Computed values

r2SCAN run on langasite-type Ba3Zn3(TeO6)(PO4)2 finished: volume = 14 Å³ per atom [measured: volume = 14.28 Å³/atom (293 K, diffraction)]
PBEsol run on YNiB2 (space group Amm2) finished: volume = 13 Å³ per atom